Calculated properties

| Crystal | Space group | Case | Theory | Computed bandgap [eV] | measured |
|---|---|---|---|---|---|
| lithium hafnium fluoride (LiHfF$_{5}$) | C2/c | - | DFT (r2SCAN) | 8.14 | - |
| calcium vanadium sulfide (Ca$_{3}$VS$_{4}$) | Pm$\bar{3}$m | - | DFT (PBEsol) | 0.73 | - |
| InGa3N4 | P3m1 | -2.4% uniaxial strain along [0001], other dimensions held | HSE06@PBE | 1.63 | In0.25Ga0.75N (alloy, wurtzite, P63mc): band gap 2.71 eV (film, spectroscopic ellipsometry) |
| aluminum gallium antimonide (AlGaSb$_{2}$) | P$\bar{4}$m2 | - | DFT (LDA) | 0.41 | - |
| V-Ni compound VNi$_{2}$ | Cmcm | - | DFT (r2SCAN) | 0.00 | - |
| In2GaSbSe3 | P3m1 | - | hybrid DFT (HSE06) | 0.44 | - |
| K2HfAs6O12 | P-3 | - | hybrid DFT (HSE06) | 4.40 | - |
| rubidium potassium palladium oxide (Rb$_{3}$KPd$_{2}$O$_{4}$) | C2 | - | hybrid DFT (HSE06) | 3.10 | - |
| potassium hafnium sulfide (K$_{2}$HfS$_{3}$) | P6$_{3}$/mcm | - | r²SCAN+rVV10 | 1.40 | - |
| Li3SnSb3Te7 | R3 | - | hybrid DFT (HSE06) | 0.67 | - |
| cerium yttrium nickel boride (CeYNi$_{6}$B$_{4}$) | P6/mmm | - | DFT (PBEsol) | 0.00 | - |
| LiAt | Fm$\bar{3}$m | - | r²SCAN+rVV10 | 3.55 | - |
| ferroselite (FeSe$_{2}$) | - | ε$_{biax}$ = -2.4% in the (100) plane | hybrid DFT (HSE06) | 1.39 | unstrained FeSe2 (Pnnm): band gap 0.9 eV |
| potassium gold telluride (KAuTe$_{2}$) | C2/m | - | r²SCAN+rVV10 | 0.00 | - |
| Cd2Re2O7 | Fd-3m | - | HSE03 | 0.00 | band gap 0 eV (pyrochlore, a metal, no gap) |
| RbNaPb2Se3 | P-1 | - | r²SCAN+rVV10 | 1.34 | - |
| barium cobalt oxide (BaCoO$_{2}$) | I$\bar{4}$2d | - | DFT (r2SCAN) | 1.44 | - |
| MnSiO3 | R-3 | - | MS2 | 3.17 | - |
| paraelectric LiTaO$_{3}$ | - | ε$_{biax}$ = +1.5% in the (0001) plane | HSE06@PBE | 5.09 | unstrained LiTaO3 (R3c): band gap 4.7 eV |
| Sb$_{3}$AsO$_{6}$ | R$\bar{3}$m | - | hybrid DFT (HSE06) | 4.02 | - |
| PbSiO$_{4}$ | Cmcm | - | r²SCAN+rVV10 | 0.84 | - |
| B$_{2}$NAs | P$\bar{4}$m2 | under uniaxial strain of -1.5% in the [110] direction | hybrid DFT (HSE06) | 0.66 | - |
| chalcopyrite Ga$_{2}$PAs | I$\bar{4}$2d | - | LAK | 2.06 | GaP0.5As0.5 (alloy, F-43m): band gap 2.05 eV |
| silver lithium sulfide (AgLiS) | Cmcm | (100) face, 9.0 Å thin film | PBE0@PBE | 3.67 | - |